r²SCAN+rVV10 gives Cu2TiS3 (P21/m) a formation energy per atom of -0.85 eV atom⁻¹.

r2SCAN predicts that LiAsF6·H2O (Imma) has a gravimetric heat capacity at constant volume (298 K) of 0.891 kJ/(kg K).

r2SCAN predicts that Ga3Sr4Si (#25) (remark: metallic, and in good metals electrons carry most of the heat) has a Pugh's ratio B/G of 1.57, a longitudinal sound velocity vL of 3.99 km/s, a speed of sound (transverse waves) of 2.34 km/s, a vm of 2.60 km/s, a ΘD of 248 K and a theoretical minimum κL of 0.50 W/m·K.

r2SCAN gives LaLuNSeF (C2/m) (remark: doubtful: the cell and its end members may not have kept one structure) a ΔH_mix relative to La2NSeF (C2/m) and Lu2NSeF (C2/m) of 70.01 meV/atom.

r²SCAN+rVV10 predicts that a (111) slab of AgCs2SbCl6 double perovskite (#225) (half a plane of Ag termination above CsCl3) has an E_surf of 0.27 J/m2.

r2SCAN predicts that TiSi2-type Al2Ru has a 11 component of the elastic stiffness tensor in Voigt notation of 371 GPa, a 12 component of the elastic stiffness tensor in Voigt notation of 76.7 GPa, a 13 component of the elastic stiffness tensor in Voigt notation of 108 GPa, a 22 component of the elastic stiffness tensor in Voigt notation of 346 GPa, a 23 component of the elastic stiffness tensor in Voigt notation of 87.0 GPa and a 33 component of the elastic stiffness tensor in Voigt notation of 402 GPa.

r2SCAN gives Pt2IrCo2Gd (#74) (remark: doubtful) a formation energy per atom of -0.43 eV atom⁻¹.

Measurements on C4H6O2S2 (P-1) at ambient pressure find a volume of 10.92 Å³/atom (153 K, diffraction). r²SCAN+rVV10 predicts that C4H6O2S2 (#2) (P = 6 GPa) has an atomic volume of 8.4 A^3/atom.

r2SCAN gives a randomly mixed alloy of Au0.125Cu1.875O (#224) an E_mix of -2.3 meV/atom, a regular-solution coefficient of the mixing energy of -0.059 eV per shared site, a theoretical density of 6.78 g/cc and a relative volume deviation from Vegard's law of 0.1 %.

r2SCAN gives RhMnTi4 (#123) a largest sphere-integrated spin magnetic moment of 1.89 μB.

r2SCAN predicts that Rh6Mg5P (#12) has a unit-cell edge length a of 7.507 Å, a lattice constant b of 12.84 Å and a length of lattice vector c of 4.313 Å.

r²SCAN+rVV10 predicts that C3H8N4O2S (#14) has an occupation n_2p per C atom of 1.8, an occupied C 2p band center relative to the valence band maximum of -6.25 eV, an occupation n_1s per H atom of 0.5, an occupied H 1s band center relative to the valence band maximum of -7.74 eV, an occupation n_2p per O atom of 4.7 and an occupied O 2p band center relative to the valence band maximum of -3.19 eV.

r2SCAN predicts that Rh4Sr3Sb4 (#71) has a Drude plasma frequency of 2.79 eV, a square root of the mean-square Fermi velocity of 3.60 ×10⁵ m/s, a figure of merit ρ0λ of 25.1 ×10⁻¹⁶ Ω m², a smallest principal plasma frequency of 1.96 eV, a maximum plasma frequency of 3.52 eV and a resistivity × MFP along the best axis of 16.5 ×10⁻¹⁶ Ω m².

r²SCAN+rVV10 with HSE06 band edges gives a H_i center in SnCdAg2Se3S (#8) an E(0/1+) - E_VBM of 0.81 eV and an E_CBM - E(0/1+) of 0.01 eV.

Experiment gives BeTe (F-43m) an electronic permittivity of 6.9. B3LYP predicts that zinc-blende BeTe has an optical dielectric constant of 6.55.

r²SCAN+rVV10 predicts that VTa2S6 (#8) has a Pugh's ratio B/G of 1.57, a longitudinal sound velocity vL of 3.95 km/s, a speed of sound (transverse waves) of 2.32 km/s, a vm of 2.57 km/s, a ΘD of 286 K and a theoretical minimum κL of 0.67 W/m·K.